Calculated properties

With BEEF-vdW, we obtain for a neutral W vacancy (site 2 of 4) in VW7 in P4/mmm (32-atom cell, V-rich) (remark: doubtful: it includes the strain energy of another functional's geometry) a ΔEf of 3.91 eV.

Calculations on GaZnRuIr in F4̄3m, No. 216 with SCAN+rVV10 yield a mean density of states in a window of roughly ±0.2 eV centred on EF of 0.860 states/eV per atom and a mean Fermi velocity ⟨vF⟩ of 4.730 10⁵ m/s.

Calculations on negative charge carriers (e⁻) in RbOH·H₂O in Cmc2₁, No. 36 with r2SCAN + SOC yield a Seebeck coefficient α for a doping density of 1e+18/cm³ at 900 K of -534 uV/K, a Seebeck coefficient α for a doping density of 1e+19/cm³ at 900 K of -338 uV/K and a Seebeck coefficient α for a doping density of 1e+20/cm³ at 900 K of -156 uV/K.

Calculations on Au₆Pd₅Mn in Cmmm, No. 65 with r2SCAN + SOC yield a spin-only magnetisation of 0.30 T.

With r²SCAN, we obtain for ZrNi₂Te₃ in C2/m, No. 12 a total magnetic moment per atom of 0.00 μB per atom.

With r2SCAN with HSE06 band edges, we obtain for a lithium atom occupying a magnesium lattice site (Li_Mg) in antifluorite SnMg₂ a (0/−) defect level above the top of the valence band of 0.01 eV and a (0/−) defect level below the bottom of the conduction band of 0.18 eV.

With r²SCAN, we obtain for Bi₂AgTeO₈ in C2/m, No. 12 a ħω_p (intraband, unscreened) of 2.10 eV, an unscreened plasma energy (minimum over polarisation directions) of 1.69 eV, a lowest volume plasmon energy Ep of 1.26 eV, a photon-energy span of the clear window above the plasmon of 0.00 eV, a percentage of solar radiation absorbed by an opaque slab of 72 % and a visible light transmission (VLT) through a 10 nm film of 72 %.

With r²SCAN, we obtain for Cu₃CoY₄ in P4/mmm, No. 123 a magnetisation μ0M of 0.062 T and a degree of spin polarisation at the Fermi energy of -1 %.

With r²SCAN, we obtain for Nb₃GeC in Cmcm, No. 63 a cell volume per atom of 14.8 Å³/atom.

Calculations on Ag₂Y in I4/mmm, No. 139 with GGA-PBE yield a formation energy from the elements of -0.34 eV atom⁻¹. When it is measured, the formation enthalpy is -79.8 kJ/mol, or -0.2757 eV/atom (high-temperature direct synthesis calorimetry).

With r2SCAN + SOC, we obtain for Au₂BaGeSe₂S₂ in C2, No. 5 (remark: The undoped crystal's own electrons and holes change the coefficient by 10 μV/K or more up to 10¹⁸ per cm³ at 900 K, and the second set's often at heavier doping and lower temperature too. Those values hang on the gap, and on giving electrons and holes the same relaxation time. r2SCAN usually makes a gap too narrow. HSE06 gives these bands a gap of 1.38 eV) a thermopower of the undoped material at 600 K assuming DOS-proportional scattering of -38 uV/K and a thermopower of the undoped material at 900 K assuming DOS-proportional scattering of 3 uV/K.

With HSE06 + SOC, we obtain for SnCaSeS in Pmm2, No. 25 a S_undoped(300 K) of 56 uV/K, a S_undoped(600 K) of 58 uV/K and a S_undoped(900 K) of 49 uV/K.

Calculations on Mg3SSe2 in Immm (at 5 GPa) with HSE yield a theoretical minimum vertical band gap of 3.048 eV.

Calculations on C₁₂H₈Br₂FeN₄ in Pnnm, No. 58 with r2SCAN+rVV10 yield a cell volume per atom of 12.7 Å³/atom.

Calculations on a nitrogen–strontium defect pair (N_O–Sr_Hf) in monoclinic HfO₂ in P2₁/c, No. 14 with HSE (remark: the host may rearrange around N_O–Sr_Hf(+4); N_O–Sr_Hf(+4) may not be converged) yield a net spin moment at charge +4 of 1 μ_B.

With HSE, we obtain for Dy on In's site in In2Se3 in Imm2 (remark: 4f levels left out) a (+/0) defect level above the top of the valence band of 0.01 eV and a (+/0) defect level below the bottom of the conduction band of 1.13 eV.